Calculated properties

Calculations on copper mercury tin sulfide (Cu2HgSnS4) in I-42m, #121 with DFT (r2SCAN) yield a phonon contribution to the entropy (T = 50 K) of 48.0 J/(mol K), a phonon contribution to the entropy (T = 100 K) of 112.0 J/(mol K), a phonon contribution to the entropy (T = 200 K) of 213.6 J/(mol K), a phonon contribution to the entropy (T = 298 K) of 284.8 J/(mol K), a phonon contribution to the entropy (T = 600 K) of 418.4 J/(mol K) and a phonon contribution to the entropy (T = 1000 K) of 518.4 J/(mol K).

With DFT (r2SCAN), we obtain for L21 Au2CuAl an E_hull of 0.0 meV atom⁻¹, a crystal binding energy relative to isolated atoms of 3.84 eV per atom, a density of states at the Fermi level of 0.25 per eV per atom, a γ_bare of 2.36 mJ/(mol K²), a D_calc of 13.31 g cm⁻³ and a formation energy per atom including spin-orbit coupling of -0.278 eV per atom.

Calculations on Ba2Eu2Sb2O in I4/mmm, #139 with r²SCAN+rVV10 yield an E_hull of 0.0 meV atom⁻¹, a crystal binding energy relative to isolated atoms of 4.42 eV per atom, a density of states at the Fermi level of 0.10 per eV per atom, a γ_bare of 1.61 mJ/(mol K²), a D_calc of 6.31 g cm⁻³ and a formation energy per atom including spin-orbit coupling of -1.900 eV per atom.

Calculations on YTiRuSi2 in I-4m2 with DFT (r2SCAN) yield an E_hull of 24 meV atom⁻¹, a crystal binding energy relative to isolated atoms of 5.78 eV per atom, a density of states at the Fermi level of 0.32 per eV per atom, a γ_bare of 3.80 mJ/(mol K²) and a D_calc of 5.70 g cm⁻³.

Calculations on Ti2CrPt9 intermetallic in P4/mmm, #123 with DFT (r2SCAN) yield an E_hull of 0.0 meV atom⁻¹, a crystal binding energy relative to isolated atoms of 6.08 eV per atom, a density of states at the Fermi level of 0.66 per eV per atom, a γ_bare of 18.6 mJ/(mol K²), a D_calc of 17.55 g cm⁻³ and a formation energy per atom including spin-orbit coupling of -0.724 eV per atom.

Calculations on Ba2RuZn4 intermetallic in I4/mmm, #139 with DFT (r2SCAN) yield an E_hull of 79 meV atom⁻¹, a crystal binding energy relative to isolated atoms of 2.44 eV per atom, a density of states at the Fermi level of 0.72 per eV per atom, a γ_bare of 11.83 mJ/(mol K²) and a D_calc of 5.23 g cm⁻³.

With PBEsol+DMFT, we obtain for MoCo3 intermetallic in P-6m2, #187 an electronic specific heat coefficient Cel/T of 35.700 mJ/(mol K²).

With DFT (r2SCAN), we obtain for Zr11Ni4Au9 in Cmmm an E_hull of 9 meV atom⁻¹, a crystal binding energy relative to isolated atoms of 5.25 eV per atom, a density of states at the Fermi level of 0.50 per eV per atom, a γ_bare of 28.3 mJ/(mol K²), a D_calc of 11.35 g cm⁻³ and a formation energy per atom including spin-orbit coupling of -0.611 eV per atom.

Calculations on half-Heusler MgPtSb in F-43m with DFT (r2SCAN) yield an αV/3 (300 K) of 11.36 10⁻⁶/K, a macroscopic Grüneisen parameter at room temperature of 1.891, an isobaric heat capacity at room temperature of 73.14 J/(mol K) and an entropy S at T = 298.15 K of 108.27 J/(mol K).

With r²SCAN+rVV10, we obtain for wurtz-stannite AgCd2GaSe4 in Pmn21 a molar heat capacity at constant volume at 50 K of 85.6 J/(mol K), a molar heat capacity at constant volume at 100 K of 144.8 J/(mol K), a molar heat capacity at constant volume at 200 K of 181.6 J/(mol K), a molar heat capacity at constant volume at 298 K of 191.2 J/(mol K), a molar heat capacity at constant volume at 600 K of 197.6 J/(mol K) and a molar heat capacity at constant volume at 1000 K of 198.4 J/(mol K).

Calculations on NiSnSbO6 in C2/c, #15 with r²SCAN+U yield a phonon contribution to the entropy (T = 50 K) of 10.8 J/(mol K), a phonon contribution to the entropy (T = 100 K) of 40.5 J/(mol K), a phonon contribution to the entropy (T = 200 K) of 108.9 J/(mol K), a phonon contribution to the entropy (T = 298 K) of 169.2 J/(mol K), a phonon contribution to the entropy (T = 600 K) of 303.3 J/(mol K) and a phonon contribution to the entropy (T = 1000 K) of 412.2 J/(mol K).

With DFT (r2SCAN), we obtain for LaMg2Au2Sn2 intermetallic in R-3m, #166 an E_hull of 51 meV atom⁻¹, a crystal binding energy relative to isolated atoms of 3.57 eV per atom, a density of states at the Fermi level of 0.28 per eV per atom, a γ_bare of 4.62 mJ/(mol K²), a D_calc of 8.50 g cm⁻³ and a formation energy per atom including spin-orbit coupling of -0.627 eV per atom.

As measured, Sr2RuO4 (I4/mmm) has a Sommerfeld coefficient of 38.22 mJ/(mol K²) (from 1.5 to 7 K, from the heat capacity, on a single crystal) and a density of 5.911 g/cm³ (K2NiF4 type). With DFT (r2SCAN), we obtain for layered perovskite Sr2RuO4 in I4/mmm, #139 an E_hull of 0.0 meV atom⁻¹, a crystal binding energy relative to isolated atoms of 5.39 eV per atom, a density of states at the Fermi level of 0.22 per eV per atom, a γ_bare of 3.64 mJ/(mol K²) and a D_calc of 5.88 g cm⁻³.

Calculations on magnesium hafnium nitride (MgHf3N4) in Pm-3m, #221 with r²SCAN, quasi-harmonic to first order, at constant pressure, with the electrons' part, if any yield a constant-pressure heat capacity Cp at room temperature computed with the r2SCAN functional of 157.6 J/(mol K).

Calculations on ScFeGa3 in Pm-3m with DFT (r2SCAN) yield an E_hull of 45 meV atom⁻¹, a crystal binding energy relative to isolated atoms of 3.84 eV per atom, a density of states at the Fermi level of 0.40 per eV per atom, a γ_bare of 4.75 mJ/(mol K²) and a D_calc of 6.61 g cm⁻³.

Calculations on strontium indium silicide (Sr3In2Si2) in Immm, #71 with DFT (r2SCAN) yield an E_hull of 67 meV atom⁻¹, a crystal binding energy relative to isolated atoms of 3.30 eV per atom, a density of states at the Fermi level of 0.26 per eV per atom, a γ_bare of 4.27 mJ/(mol K²) and a D_calc of 4.31 g cm⁻³.

With DFT (r2SCAN), we obtain for lanthanum magnesium copper silicide (LaMgCuSi2) in I-4m2, #119 an E_hull of 65 meV atom⁻¹, a crystal binding energy relative to isolated atoms of 4.28 eV per atom, a density of states at the Fermi level of 0.28 per eV per atom, a γ_bare of 3.35 mJ/(mol K²) and a D_calc of 4.92 g cm⁻³.

With PBEsol+DMFT, we obtain for the (100) surface of Pt2Ni5 intermetallic in C2/m, #12 (11.9 Å thick film) an electronic specific heat coefficient Cel/T of 99.82 mJ/(mol K²).

With PBEsol+DMFT, we obtain for titanium iridium germanide (TiIrGe) in P-62m, #189 an electronic specific heat coefficient Cel/T of 7.974 mJ/(mol K²).

With PBEsol+DMFT, we obtain for VMn2 intermetallic in Fd-3m, #227 an electronic specific heat coefficient Cel/T of 23.337 mJ/(mol K²).

Calculations on Pd2Se3 in R-3m with PBEsol+DMFT yield an electronic specific heat coefficient Cel/T of 3.960 mJ/(mol K²).

With r²SCAN+rVV10, harmonic, at constant volume, we obtain for Ba2Ag2HfSe5 in C2/m a harmonic heat capacity CV at 298 K (r2SCAN) of 243 J/(mol K).

Calculations on nickel copper germanide (Ni9CuGe2) in P4/mmm, #123 with DFT (r2SCAN) yield an E_hull of 36 meV atom⁻¹, a crystal binding energy relative to isolated atoms of 4.59 eV per atom, a density of states at the Fermi level of 0.79 per eV per atom, a γ_bare of 22.3 mJ/(mol K²) and a D_calc of 9.32 g cm⁻³.

With DFT (r2SCAN), we obtain for zinc indium gallium oxide (ZnInGaO4) in Cmcm, #63 a molar heat capacity at constant volume at 50 K of 23.1 J/(mol K), a molar heat capacity at constant volume at 100 K of 58.8 J/(mol K), a molar heat capacity at constant volume at 200 K of 108.5 J/(mol K), a molar heat capacity at constant volume at 298 K of 135.1 J/(mol K), a molar heat capacity at constant volume at 600 K of 162.4 J/(mol K) and a molar heat capacity at constant volume at 1000 K of 170.1 J/(mol K).

Calculations on SrY2In2 intermetallic in P4/mbm, #127 with DFT (r2SCAN) yield an E_hull of 110 meV atom⁻¹, a crystal binding energy relative to isolated atoms of 3.41 eV per atom, a density of states at the Fermi level of 0.75 per eV per atom, a γ_bare of 8.80 mJ/(mol K²) and a D_calc of 5.46 g cm⁻³.

Calculations on MgZr2Ta intermetallic in Cmmm, #65 with DFT (r2SCAN) yield an E_hull of 90 meV atom⁻¹, a crystal binding energy relative to isolated atoms of 5.19 eV per atom, a density of states at the Fermi level of 0.74 per eV per atom, a γ_bare of 7.00 mJ/(mol K²), a D_calc of 7.45 g cm⁻³ and a formation energy per atom including spin-orbit coupling of 0.075 eV per atom.

With DFT (r2SCAN), we obtain for FePd8Ag2 in C2/m an E_hull of 17 meV atom⁻¹, a crystal binding energy relative to isolated atoms of 4.02 eV per atom, a density of states at the Fermi level of 0.63 per eV per atom, a γ_bare of 16.4 mJ/(mol K²) and a D_calc of 11.2 g cm⁻³.

With DFT (r2SCAN), we obtain for FeRu4Al5 intermetallic in P4/mmm, #123 an E_hull of 49 meV atom⁻¹, a crystal binding energy relative to isolated atoms of 5.41 eV per atom, a density of states at the Fermi level of 0.53 per eV per atom, a γ_bare of 12.5 mJ/(mol K²) and a D_calc of 7.48 g cm⁻³.

With DFT (r2SCAN), we obtain for Nb6WPd intermetallic in I4/mmm, #139 an E_hull of 63 meV atom⁻¹, a crystal binding energy relative to isolated atoms of 6.38 eV per atom, a density of states at the Fermi level of 0.71 per eV per atom, a γ_bare of 13.28 mJ/(mol K²), a D_calc of 10.14 g cm⁻³ and a formation energy per atom including spin-orbit coupling of -0.047 eV per atom.

With DFT (r2SCAN), we obtain for ZnIn14Sn intermetallic in P4/mmm, #123 a crystal binding energy relative to isolated atoms of 2.35 eV per atom, a density of states at the Fermi level of 0.43 per eV per atom, a γ_bare of 16.3 mJ/(mol K²), a D_calc of 7.23 g cm⁻³ and a formation energy per atom including spin-orbit coupling of 0.045 eV per atom.

With DFT (r2SCAN), we obtain for zinc manganese selenide (Zn3MnSe4) in P-43m, #215 a molar heat capacity at constant volume at 50 K of 67.2 J/(mol K), a molar heat capacity at constant volume at 100 K of 133.6 J/(mol K), a molar heat capacity at constant volume at 200 K of 178.4 J/(mol K), a molar heat capacity at constant volume at 298 K of 189.6 J/(mol K), a molar heat capacity at constant volume at 600 K of 196.8 J/(mol K) and a molar heat capacity at constant volume at 1000 K of 198.4 J/(mol K).

Calculations on V4SnC2P in P-6m2, #187 with DFT (r2SCAN) yield an E_hull of 73 meV atom⁻¹, a crystal binding energy relative to isolated atoms of 5.66 eV per atom, a density of states at the Fermi level of 0.56 per eV per atom, a γ_bare of 10.48 mJ/(mol K²), a D_calc of 6.41 g cm⁻³ and a formation energy per atom including spin-orbit coupling of -0.595 eV per atom.